## BaTeBr$_6$ (R$\bar{3}$)
HSE06 results
calculated E$_{gap}$: 2.36 eV

## NaCl-type potassium iodide
GW (G0W0 from PBEsol) results
calculated E$_{gap}$: 6.18 eV
measured: band gap = 6.3 eV (rocksalt, 80 K, direct, Γ15(3/2)-Γ1 interband threshold, optical absorption)

## Ba$_4$ZrSnO$_8$ (Cmmm)
HSE06 results
calculated E$_{gap}$: 4.98 eV

## Ba$_4$ZrB$_9$N$_9$F$_{12}$ (C2)
DD-r²SCANH with spin-orbit coupling results
calculated E$_{gap}$: 7.56 eV

## Sc$_2$InYN$_4$ (Cmmm)
PBEsol results
calculated E$_{gap}$: 0.70 eV

## Zn$_5$S$_4$Se (Imm2)
HSE06@PBE results
calculated E$_{gap}$: 2.93 eV

## BaAlGeH (P3m1), at 4 GPa
MS2 results
calculated E$_{gap}$: 0.87 eV

## TiTaSi$_2$ (P4/mmm)
LDA results
calculated E$_{gap}$: 0.00 eV

## KBePO$_4$ (potassium beryllium phosphate) (P31c)
HSE06 results
calculated E$_{gap}$: 7.38 eV

## NbFeSb (F-43m)
LDA results
calculated E$_{gap}$: 0.51 eV
measured: band gap = 0.51 eV (at an unstated temperature, from high-temperature transport measurements)

## brucite-type H$_2$CdO$_2$, -2.4% biaxial strain in the (0001) plane
r²SCAN0 results
calculated E$_{gap}$: 4.47 eV
measured: H2CdO2 (P-3m1): band gap = 4.45 eV (nanostructure, 40 nm, optical absorption)

## Mg$_8$SiGe$_3$ (Pm$\bar{3}$m)
HSE06 results
calculated E$_{gap}$: 0.47 eV

## Be$_3$Zn$_3$S$_4$Se$_2$ (Cm)
LDA results
calculated E$_{gap}$: 2.61 eV

## Fe5Se6 (Pmm2)
r²SCAN results
calculated E$_{gap}$: 0.12 eV

## Cs$_2$As$_4$O$_7$ (C2)
HSE06 results
calculated E$_{gap}$: 4.55 eV

## Ba2NH (R-3m)
G0W0 with spin-orbit coupling results
calculated E$_{gap}$: 2.27 eV